When F as an interstitial at the interface of NiSi2(001) on Si(001) (1.69×10¹⁴ per cm²) is calculated with DFT (r2SCAN) (remark: another sort of site lies lower; an idealized interface; this method failed its lab check), the energy of an interstitial in bulk Si relative to the main interface site is 1.08 eV, the relative energy of the interface interstitial (main interface site as zero) is 0.00 eV, the ΔE(X_Ni, interface) vs. main interface site is 0.01 eV, the ΔE (interstitial in NiSi2 interior minus main interface site) is 2.34 eV and the energy change on moving the impurity from the main interface site to the Si site in the bulk of NiSi2 is 1.35 eV.
We ran DFT (r2SCAN) on RhSn2 in I4/mcm (temperature: 300 K) (remark: metallic, and in good metals electrons carry most of the heat; the lattice part leaves out scattering by electrons, so may be too high) and found that its electronic thermal conductivity from the Wiedemann–Franz law at room temperature is 39 W/mK, its lattice contribution to the thermal conductivity parallel to a is 2.3 W/mK, its κ_L,b is 2.3 W/mK and its LTC along the c-axis is 2.8 W/mK.
We ran r²SCAN+U on Cs2InNpBr6 in Pmmn and found that its energy above hull (E_hull) is 42 meV atom⁻¹ and its volumetric mass density is 4.09 g/cc.
As measured, SrPd2Sb2 (I4/mmm) has a band gap of 0 eV (a metal, no gap). We ran hybrid DFT (HSE06) on ThCr2Si2-type SrPd2Sb2 in I4/mmm and found that its computed E_gap is 0.00 eV.
When As2O3 (P21/c) at ambient pressure is measured, the highest zone-centre phonon is 814 cm⁻¹ (Raman). We ran DFT (PBEsol) on As2O3 in P31c (at 10 GPa) (remark: without LO-TO splitting) and found that its ω_max(Γ) is 701 cm^-1.
When a N–Y defect pair (N_O–Y_Hf) in monoclinic HfO2 in P2_1/c is calculated with DFT (r2SCAN) (remark: the host may rearrange around N_O–Y_Hf(+1)), the binding energy E_b for N_O^{2+} + Y_Hf^{-} -> (N_O–Y_Hf)^{+} (energy cost of separating the pair) is 0.54 eV.
We ran hybrid DFT (HSE06) on SrLaNS in R3m (on the lattice of CaLaNS) and found that its computed lowest direct bandgap is 2.469 eV.
We ran r²SCAN+SOC on AgRhS2 in P2_1/m (remark: The undoped crystal's own electrons and holes change the coefficient by 10 μV/K or more up to 10¹⁸ per cm³ at 600 K and up to 10¹⁹ at 900 K, and the second set's often at heavier doping and lower temperature too. Those values, of which some even have their sign reversed, hang on the gap, and on giving electrons and holes the same relaxation time. r2SCAN usually makes a gap too narrow. HSE06 gives these bands a gap of 1.62 eV) and found that its intrinsic S at T = 600 K (DOS scattering model) is -755 μV K⁻¹ and its intrinsic S at T = 900 K (DOS scattering model) is -516 μV K⁻¹.